Calculated properties

compound & symmetry & case & measured & theory & remark & result \\
\hline
P63/mmc MoS2(0001) on R-3c Al2O3(0001), fit 2 & - & - & - & r2SCAN+rVV10 & - & work of separation 0.472 J/m²; shortest distance across 2.68 Å; interface dipole -0.386 eV \\
Al(SeH)Se & No. 28 & - & - & r2SCAN+rVV10 & - & electron mass (along b) 0.47 m_e; electron mass (along a) 1.1 m_e; electron mass (along c) 1.5 m_e \\
Ba2ZnAs2 & No. 36 & - & - & r2SCAN+rVV10 shifted to the HSE06 gap & - & refractive index at long wavelengths 3.04; electronic permittivity 9.22; refractive index at 589 nm 3.53; birefringence at long wavelengths 0.174; birefringence at 589 nm 0.070; onset of direct absorption at 1 per μm 1.29 eV \\
ScAgZnIn & No. 216 & - & - & r2SCAN & - & mean Bader basin volume (Sc) 12.0 Å³; mean Bader basin volume (Ag) 22.1 Å³; mean Bader basin volume (Zn) 18.8 Å³; mean Bader basin volume (In) 21.3 Å³ \\
MoTe2Se2Br & P-1 & - & - & r2SCAN+rVV10 & - & quadrupole coupling size (Br) 151 MHz; highest NQR line (Br) 84.6 MHz \\
Rb4CrS4 & P42/nmc & - & - & r2SCAN+rVV10 shifted to the HSE06 gap & - & computed onset above band gap 0.15 eV; onset of direct absorption at 10 per μm 2.51 eV; direct absorption at 589 nm 0.00 per μm; efficiency of an ideal solar cell 0.5 μm thick by direct absorption 11.3 % \\
SrPt2GaAl & No. 119 & - & - & MACE-MPA-0 (machine-learned potential) & - & bulk modulus 81 GPa \\
magnesium oxide & - & interstitial fluorine (F_{i}) diffusion, q = -1 & - & r2SCAN & - & migration barrier (in all three dimensions) 0.83 eV \\
HgZn4S3Se2 & No. 44 & - & - & PBEsol & - & lowest optical phonon at the zone centre (negative if imaginary) 31.50 cm⁻¹ \\
NiCuGa4 & No. 140 & - & - & r2SCAN & - & unscreened plasma energy of free electrons 6.60 eV; lowest plasmon 14.90 eV; plasmonic quality −ε1/ε2 at 633 nm 0.40; sunlight absorbed by an opaque piece 29 %; daylight through a 10 nm film 21 %; width of hyperbolic range 0.00 eV \\
monoclinic hafnium oxide & - & lutetium–yttrium complex (Lu_{Hf}–Y_{Hf}) & - & HSE06 & the host may rearrange around Lu_Hf–Y_Hf(+2); shallow levels aren't counted & highest stable charge 2 e \\
TiPd2 & No. 139 & +1% uniaxial strain along [100] & - & LDA & - & lowest optical phonon at the zone centre (negative if imaginary) 144.6 cm⁻¹ \\
BiAlS2 & C2/c & (20-1) surface, ending in half a plane of Bi over S & - & r2SCAN & - & work function 4.59 eV \\
TmMoO4Cl & No. 12 & - & - & HSE06 & 4f levels left out & computed band gap 3.74 eV \\
BaBi2O4 & No. 12 & potassium on the barium site, in the growth that favours it most & - & r2SCAN+rVV10 with HSE06 band edges & further charges may be stable & formation energy with Fermi level in mid gap 0.42 eV \\
NaBaAgHfS4 & I-4 & - & - & HSE06 & doubtful & electron effective mass 1.03 electron masses \\
Ca4Al6O12Te & No. 217 & (110) facet & - & r2SCAN & may be polar & surface energy 1.40 J/m² \\
ScCoB & Pnma & - & - & r2SCAN & - & absorption of a small sphere in water (400 to 700 nm) 15 μm²/μm³; absorption of a small sphere in water (700 to 1350 nm) 4.6 μm²/μm³ \\
Sc4PTe2Se & No. 10 & - & - & r2SCAN & - & elastic constant (C46) 17.3 GPa \\
GaN(000-1)/Y3Ge5 interface & - & - & - & r2SCAN & - & interface energy 0.50 J/m² \\
V6CrMn & No. 38 & - & - & r2SCAN & - & resistivity times mean free path along worst axis 9.89 ×10⁻¹⁶ Ω m²; spin polarisation of current 37 % \\
RbCuZnSe2 & No. 67 & - & - & PBEsol & - & formation energy -0.65 eV per atom \\
P6_3mc CdS(10-10)/F-43m YNiBi(100) heterostructure & - & - & - & r2SCAN+rVV10 with HSE06 band edges & - & valence offset (film less substrate) -2.52 eV; conduction offset (film less substrate) -0.54 eV \\
VAu5 & No. 65 & - & - & r2SCAN & - & elastic constant (C44) 61.2 GPa; elastic constant (C55) 41.4 GPa; elastic constant (C66) 35.6 GPa \\
BaPd3S4 & Pm-3n & - & - & r2SCAN & - & states at the Fermi level per eV per atom of its element (Ba 5d) 0.009; states at the Fermi level per eV per atom of its element (Pd 4d) 0.12; states at the Fermi level per eV per atom of its element (S 3p) 0.16 \\
Ba4Nb2TeO12 & R3m & - & - & HSE06 & - & computed band gap 4.43 eV \\
InAl2N2As & No. 156 & - & - & PET-OMAD-S (machine-learned potential) & without LO-TO splitting & highest zone-center phonon 688 cm⁻¹ \\
3C-SiC & F-43m & O on C's site next to P on Si's site & - & HSE06 & - & binding energy (positive if they attract) (O_C(+2) + P_Si(+1) → O_C–P_Si(+3)) -1.69 eV; binding energy (positive if they attract) (O_C(+1) + P_Si(+1) → O_C–P_Si(+2)) -0.11 eV; binding energy (positive if they attract) (O_C(0) + P_Si(+1) → O_C–P_Si(+1)) 1.07 eV \\
alpha-vanadium pentoxide & No. 59 & - & linear thermal expansion coefficient = 17.2 10⁻⁶/K (303 to 902 K, X-ray powder diffraction), linear thermal expansion coefficient = 35.2 10⁻⁶/K (along c, 303 to 902 K, X-ray powder diffraction) & r2SCAN+rVV10 & - & thermal expansion at 300 K (a) -0.6 ppm/K; thermal expansion at 300 K (b) -4.5 ppm/K; thermal expansion at 300 K (c) 43.0 ppm/K \\
LaMn4Al8 & No. 139 & - & - & r2SCAN & - & log moment slope with log volume 1.25; hydrostatic bulk modulus 87.5 GPa \\
Zn5Ag & P4/mmm & - & - & PET-OMat-S (machine-learned potential) & - & lowest optical phonon at the zone centre (negative if imaginary) 40.54 cm⁻¹ \\
Sb4Se3Te3 & Immm & (010) surface, 9.1 Å film & bulk Sb2Se1.5Te1.5 (alloy): optical gap = 0.09 eV (optical properties) & HISS & - & computed band gap 0.00 eV \\